Simulation summary

compound; space group; system; method; remark; formation energy [eV per atom]; experiment
Mg2Au5Al; Pbam; -; DFT (r2SCAN); -; -0.47; -
Au₄In₃Sn₃Sb₂; No. 160; -; PET-OMAD-S (machine-learned potential); -; -0.14; -
CaRhO₆I; No. 149; -; LAK; -; -1.48; -
SrY2S4; Pnma; -; DFT (r2SCAN); -; -2.46; -
TmPt₂B; No. 180; -; DFT (r2SCAN); -; -1.13; -
LaMg₁₁Pt; No. 12; -; DFT (r2SCAN); -; -0.23; -
Hf₄PdGa; No. 97; -; vdW-DF3-opt2; -; -0.42; -
B2 nickel monoaluminide; No. 221; -; DFT (r2SCAN); -; -0.68; formation enthalpy = -117.6 kJ/mol (298 K)
RbCdCO₃F; No. 187; -; SevenNet-0 (machine-learned potential); -; -1.77; -
PdCu₂Ag; No. 123; -; PET-OMat-S (machine-learned potential); -; -0.05; -
CdAu₂Br₄; No. 121; -; r2SCAN+rVV10; -; -0.28; -
ordered inverse spinel magnesium gallate; No. 91; -; hybrid DFT (HSE06); -; -2.25; -
SrCaPtZn; No. 216; -; LAK; -; -0.55; -
YGa₄; No. 11; -; DFT-LDA; doubtful: it includes the strain energy of another functional's geometry; -0.47; -
NaFe2IO6; R3; -; hybrid DFT (HSE06); -; -1.19; -
LaAu₁₁Al; No. 12; -; DFT (r2SCAN); -; -0.33; -
SrY2S3; P-3m1; P-3m1 order with 17% unlike pairs; DFT (PBEsol); -; -2.16; -
Ba₂Ti₃O₈; No. 12; -; DFT (r2SCAN); -; -3.32; -
Y₃Ir₇B₂; No. 166; -; DFT (r2SCAN); -; -0.80; -
Ca₂Au₃In; No. 69; -; DFT (r2SCAN); -; -0.71; -
NaSr₃BiO₆; No. 167; -; DFT (r2SCAN); -; -2.33; -
Hf₃Ni₂Zn; No. 123; -; DFT (r2SCAN); -; -0.32; -
Sc4Au3Zn; R-3m; -; DFT (r2SCAN); -; -0.75; -
LiCd₂AlSe₄; No. 121; -; N12; -; -0.74; -
SrNbIr₂Al; No. 119; -; DFT (r2SCAN); -; -0.65; -
Ni₂In₃; No. 164; -; vdW-DF2; -; -0.03; formation enthalpy = -103.6 kJ/mol (298.15 K, experimental value quoted from Schmid)
Co₃Ni₃Cu; No. 176; -; DFT (r2SCAN); -; 0.06; -
TaCo₂; No. 227; -; DFT (PBEsol); -; -0.26; -
Tl₃InH₄S₄; No. 1; -; DFT-LDA; doubtful: it includes the strain energy of another functional's geometry; -0.18; -
beryllium sulfide; No. 186; -; DFT (r2SCAN); -; -1.22; BeS (F-43m): formation enthalpy = -233 kJ/mol (298 K, thermochemical tables)
MgCaTe₂; No. 123; -; BLYP; -; -1.35; -
PtZnO2; R-3m; -; DFT (r2SCAN); -; -0.94; -